Simulation summary

| Compound | Space group | System | experiment | Method | Remark | Result |
|---|---|---|---|---|---|---|
| 2H-CuGaO2 | P63/mmc | - | - | DFT (r2SCAN) | - | lowest zone-center optical phonon frequency (negative if imaginary) 53.37 cm-1; κ_l,avg (300 K) 30.66 W m⁻¹ K⁻¹; lattice thermal conductivity κ_L along c at 300 K 46.00 W m⁻¹ K⁻¹; κ_l,avg (300 K, no isotope scattering) 31.21 W m⁻¹ K⁻¹ |
| Lu2WO6 | P2/c | - | - | DFT (r2SCAN) | - | largest ω_LO among the polar modes 862 cm-1 |
| potassium yttrium chloride (K3YCl6) | R-3 | - | - | hybrid DFT (HSE06) | - | atomic volume 33.4 A^3/atom |
| francium bismuth hydride (Fr2BiH) | I4mm | - | - | r²SCAN+rVV10 | - | atomic volume 50.8 A^3/atom |
| magnesium zinc palladium oxide (MgZnPdO4) | Imma | for T = 600 K | - | DFT (r2SCAN) | - | lattice thermal conductivity 12 W m⁻¹ K⁻¹; κ_L (isotopically pure) 12 W m⁻¹ K⁻¹; κ_L at 100 nm grain size 6.8 W m⁻¹ K⁻¹; phonon thermal diffusivity D_ph 3.3 mm²/s; volumetric specific heat at constant volume 3.53 MJ/(m³ K); specific-heat-weighted anharmonic phonon linewidth in percent of frequency 1.9 |
| Co-Rh-Ir-Al compound CoRh2IrAl4 | R-3m | - | - | DFT (r2SCAN) | - | compression modulus 205 GPa |
| scandium indium nitride (Sc2InN) | Cmcm | - | - | DFT (r2SCAN) | - | lattice parameter a 3.271 Å; length of lattice vector b 18.23 Å; lattice parameter c 4.521 Å |
| γ-tin nitride | - | N self-interstitial, reservoirs: phases into which the host would decompose | - | r²SCAN with HSE06 band edges | further charges may be stable | formation energy ΔE_f with the Fermi level at the center of the bandgap 2.83 eV |
| Hf3AlN(010)/ZnPdF6(0001) stack | - | - | - | r²SCAN+rVV10 | this method failed a lab check: work of separation | ideal work of separation (W_sep) 7.51 J/m2 |
| TiP2Se6 | R3 | for T = 600 K | - | r²SCAN+rVV10 | - | cutoff frequency for 50% of the phonon heat transport 36 cm-1; cutoff frequency for 90% of the phonon heat transport 88 cm-1 |
| La8SnBi4Te3 | R-3m | - | - | r²SCAN+rVV10 | metallic, and in good metals electrons carry most of the heat | B/G 1.79; longitudinal acoustic velocity 3.65 km/s; v_t 2.07 km/s; mean acoustic wave velocity 2.30 km/s; Debye temperature 209 K; minimum lattice thermal conductivity 0.40 W m⁻¹ K⁻¹ |
| magnesium metasilicate | Pbca | - | refractive index = 1.659 (enstatite, at 589 nm, mean index), electronic permittivity = 2.76 (along a, 60 K, polarised infrared reflectance), size of the birefringence = 0.01 (enstatite, at 589 nm) | r²SCAN shifted to the HSE06 gap | - | refractive index extrapolated to infinite wavelength 1.62; optical dielectric constant 2.64; optical constant n at 589 nm 1.64; static electronic birefringence 0.003; birefringence (λ = 589 nm) 0.003; Abbe number V_d 82 |
| La4AuCl3 | R-3m | - | - | r²SCAN+rVV10 | - | atomic volume 26.2 A^3/atom |
| InGa5BP7 | R3m | - | - | HSE12s | - | average electron effective mass 0.23 m0 |
| Y dopant on the interfacial Pt site of the PtSi(110)/Si(111) contact | - | incorporated dose: 0.65x10^14 at/cm2 | - | DFT (r2SCAN) | another sort of site lies lower; an idealized interface; this method failed its lab check | interfacial segregation energy relative to bulk PtSi -1.93 eV; change in the conduction-band Schottky barrier with dopant segregation (doped − undoped) -0.03 eV |
| SrCuOSe | P63mc | - | - | hybrid DFT (HSE06) | - | largest unsigned sphere-projected magnetic moment among copper sites 0.57 Bohr magnetons; largest unsigned sphere-projected magnetic moment among oxygen sites 0.18 Bohr magnetons; largest unsigned sphere-projected magnetic moment among selenium sites 0.11 Bohr magnetons |